DFT results

[DFT-r2SCAN] GaSnO₂F (space group P4mm, No. 99): effective mass of electrons = 0.50 m_0
[DFT-r2SCAN] BaAg₂AuZn (space group Imm2, No. 44): unscreened plasma frequency = 4.80 eV, root mean square (RMS) electron velocity on the Fermi surface = 6.44 ×10⁵ m/s, ρ0λ product = 15.6 ×10⁻¹⁶ Ω m², plasma frequency along the direction where it is lowest = 4.43 eV, maximum Drude plasma frequency = 5.10 eV, resistivity–mean free path product along the best axis = 14.3 ×10⁻¹⁶ Ω m²
[r²SCAN+rVV10] Cd₂SnGeAs₄ (space group I4̄, No. 82): shear modulus G = 27.7 GPa, Young's modulus E = 72.1 GPa, Poisson coefficient = 0.30, density = 5.62 g/cc, bulk modulus −V(∂P/∂V) = 60.6 GPa, universal anisotropic index = 0.73
[DFT-r2SCAN] CuSeO4 (space group C2/c), at 300 K: phonon frequency below which 50% of the heat is carried for a grain size of 100 nm = 63 cm-1, phonon frequency below which 90% of the heat is carried for a grain size of 100 nm = 224 cm-1
[DFT-r2SCAN] Zr₂Rh₃Zn (space group P3̄m1, No. 164): bare intraband plasma frequency ħω_p = 3.61 eV, minimum unscreened ħω_p over polarizations = 3.53 eV, lowest bulk plasmon energy = 13.25 eV, αs (opaque sample) = 48 %, VLT (10 nm film) = 31 %, hyperbolic bandwidth = 0.00 eV
[DFT-HSE06] Ga₂AlNSb₂ (space group Imm2, No. 44): lowest zone-centre optic mode frequency (negative when imaginary) = 47.92 cm-1
[r²SCAN+rVV10] FrCoS2 (space group Immm): unscreened plasma frequency = 1.28 eV, root mean square (RMS) electron velocity on the Fermi surface = 2.69 ×10⁵ m/s, ρ0λ product = 81.5 ×10⁻¹⁶ Ω m², plasma frequency along the direction where it is lowest = 0.13 eV, maximum Drude plasma frequency = 2.20 eV, resistivity–mean free path product along the best axis = 27.7 ×10⁻¹⁶ Ω m²
[DFT-HSE06] diamond cubic elemental silicon (space group Fd3̄m, No. 227), Zn_Si–Feᵢ: charge-state transition level (-/0) referenced to the VBM = 0.77 eV, charge-state transition level (-/0) under the CBM = 0.37 eV
[PET-MAD-S 1.6+D3(BJ) (machine-learned potential)] Fr₂KYBr₆(110) surface (space group Fm3̄m, No. 225), t_film = 16.5 Å: surface energy = 0.20 J m-2
[DFT-r2SCAN] γ-TiCu (space group P4/nmm, No. 129): incompressibility = 145 GPa
[DFT-r2SCAN] Na₅Al₃F₁₄ (space group P4/mnc, No. 128): formation energy = -3.54 eV per atom; vs expt.: formation enthalpy = -7580 kJ/mol (298 K, thermochemical tables)
[r²SCAN with HSE06 band edges] MgHgSi₂P₄ (space group I4̄, No. 82), Si_Mg: charge-state transition level (+/2+) referenced to the VBM = 1.33 eV, charge-state transition level (+/2+) under the CBM = 0.86 eV, charge-state transition level (0/+) referenced to the VBM = 1.67 eV, charge-state transition level (0/+) under the CBM = 0.53 eV
[G₀W₀@r²SCAN] ZrTi₃N₄ (space group Pm3̄m, No. 221): hot-electron lifetime at 2 eV (G0W0) = 2.4 fs, hot-electron inelastic mean free path at 2 eV calculated with G0W0 = 0.55 nm, hot-electron inelastic mean free path at 5 eV calculated with G0W0 = 0.3 nm, quasihole lifetime at 2 eV from one-shot GW = 4.0 fs, hole λ_inel (2 eV, G₀W₀) = 3.0 nm
[DFT-PBEsol] NbNiCuAl (space group P6̄m2, No. 187): single-crystal elastic constant C33 = 341.2 GPa, single-crystal elastic constant C44 = 83.13 GPa, ν (Hill average) = 0.289, longitudinal wave velocity of the polycrystalline aggregate = 6.380 km s⁻¹, aggregate shear-wave velocity VS = 3.478 km s⁻¹, Debye temperature ΘD from the average sound velocity = 483.5 K
[SevenNet-0 (machine-learned potential)] Mn₅Ni (space group Amm2, No. 38): G_VRH = 63.53 GPa, Hill-averaged Young's modulus = 171.6 GPa, ν (Hill average) = 0.351, longitudinal wave velocity of the polycrystalline aggregate = 5.728 km s⁻¹, aggregate shear-wave velocity VS = 2.748 km s⁻¹, Debye temperature ΘD from the average sound velocity = 414.0 K
[r²SCAN+rVV10] amorphous AsS₃ (remark: a learned potential made the glass): electronic dielectric constant = 5.27, static dielectric constant ε0 = 6.65